RbAgPuS3 in P21/m, No. 11 by r2SCAN+rVV10 => heat of formation -1.37 eV atom⁻¹
V5AlC2 in Immm, No. 71 by DFT (r2SCAN) => mean Bader effective charge Q_B of V 0.79 e, mean Bader effective charge Q_B of Al -0.17 e, mean Bader effective charge Q_B of C -1.89 e
chalcopyrite cadmium silicon phosphide, interstitial hydrogen by DD-RSH-CAM => charge-state transition level (+/-) referenced to the VBM 1.52 eV, charge-state transition level (+/-) under the CBM 0.52 eV
SrAgAl in Pnma, No. 62 by DFT (r2SCAN) => heat of formation -0.27 eV atom⁻¹
YPdF5 in P-1, No. 2 by DFT (r2SCAN) => elastic stiffness constant C44 28.8 GPa, elastic stiffness constant C55 20.3 GPa, elastic stiffness constant C66 6.9 GPa, elastic stiffness constant C14 6.5 GPa, elastic stiffness constant C15 -5.4 GPa, elastic stiffness constant C16 -0.4 GPa
Na3NiO3 in P-1, No. 2 by DFT (r2SCAN) => calculated E_gap 1.27 eV
BaWO3 in Pm-3m, No. 221 by MACE-MPA-0 (machine-learned potential) => lowest zone-center optical phonon frequency (negative if imaginary) 86.58 cm⁻¹
Zr5Sn3 in P63/mcm, No. 193 by r2SCAN+rVV10 => heat of formation -0.67 eV atom⁻¹; vs expt.: formation enthalpy = -0.7379 eV/atom (direct synthesis calorimetry)
ZnGaF5 in Immm by PET-MAD-S 1.6+D3(BJ) (machine-learned potential) => volume 12.3 Å³/atom
BaCaSn in P4/nmm, No. 129 by DFT (r2SCAN) => m_h (∥ ab) 0.81 m₀, effective mass of holes in the c direction 4.0 m₀
(110) VPd2Cu surface in P4/mmm, No. 123, film 9.6 angstroms in thickness by DFT (r2SCAN) => surface energy σ 1.93 J/m2
Ag2MgF4 in Cmmm, No. 65 by r2SCAN shifted to the HSE06 gap => lowest photon energy with direct absorption coefficient α_dir ≥ 1 μm⁻¹ 4.23 eV, calculated absorption threshold measured from the band-gap energy 1.31 eV, lowest photon energy with direct absorption coefficient α_dir ≥ 10 μm⁻¹ 5.43 eV, coefficient of direct absorption for 589 nm light 0.00 per μm, photovoltaic efficiency limit of a 0.5 μm film from direct optical transitions 0.1 %
Y2RhIrGa4 in Amm2, 193Ir Mössbauer spectrum by DFT (r2SCAN) => iridium isomer shift referenced to metallic iridium 0.43 mm/s
Ni8Sn2Sb in Immm, No. 71, neutral missing tin atom, 33 atoms/cell by BEEF-vdW => electronic DOS in a window of about ±0.4 eV centered on the Fermi energy 0.943 states/eV per atom
Sn6SiC in P3m1, No. 156, +1.5% biaxial strain parallel to (0001), zero out-of-plane strain by hybrid DFT (HSE06) => calculated E_gap 0.00 eV
TbCu4Ag in F-43m, No. 216 by DFT (r2SCAN) => volume 14.8 Å³/atom
lithium ytterbium fluoride in I41/a, No. 88 by DFT (r2SCAN) => rms thermal displacement of Li atoms parallel to c at 298 K 0.127 angstrom, Li RMS displacement ⊥ c at 298 K 0.105 angstrom, rms thermal displacement of Yb atoms parallel to c at 298 K 0.068 angstrom, Yb RMS displacement ⊥ c at 298 K 0.077 angstrom, rms thermal displacement of F atoms parallel to c at 298 K 0.100 angstrom, F RMS displacement ⊥ c at 298 K 0.104 angstrom
Y6Si2SeS3 in C2/m, No. 12 by DFT (r2SCAN) => mean Bader effective charge Q_B of Y 1.76 e, mean Bader effective charge Q_B of Si -2.12 e, mean Bader effective charge Q_B of Se -1.52 e, mean Bader effective charge Q_B of S -1.59 e
RbCdRhF6 in Imma by r2SCAN shifted to the HSE06 gap => n_a(589 nm) 1.65, refractive index for 589 nm light polarised parallel to the b-axis 1.56, n_c(589 nm) 1.56
Na2NdBiS4 in P2/m, No. 10 by DFT (r2SCAN) => m* of holes at 9° from the a-axis 0.28 m₀, hole mass 9° off the ab-plane normal 1.3 m₀, effective hole mass parallel to b 1.6 m₀
indium arsenate in I-4, No. 82 by DFT-PBEsol => G_VRH 6.23 GPa, VRH-averaged elastic modulus E 16.42 GPa, stiffness matrix element C11 33.43 GPa, stiffness matrix element C12 4.09 GPa, stiffness matrix element C13 13.02 GPa
MgTiSn(PO4)3 in R3c by r2SCAN+U => band gap pressure coefficient 28.9 meV/GPa, calculated hydrostatic deformation potential of the gap (dE_g/dlnV) -3.71 eV, calculated a_V (lowest direct gap) -3.72 eV, logarithmic volume derivative of the magnetic moment 0.06, bulk modulus (K) 128 GPa
potassium triniobate in Cmcm, No. 63, oxygen self-interstitial by r2SCAN with HSE06 band edges => number of unpaired electrons (q = +3) 1, number of unpaired electrons (q = +1) 1, number of unpaired electrons (q = 0) 0.00, number of unpaired electrons (q = -2) 0.00
NiRh2Ir2 in Immm by DFT (r2SCAN) => saturation magnetization 0.074 T, spin polarization ratio at the Fermi level 0.0 %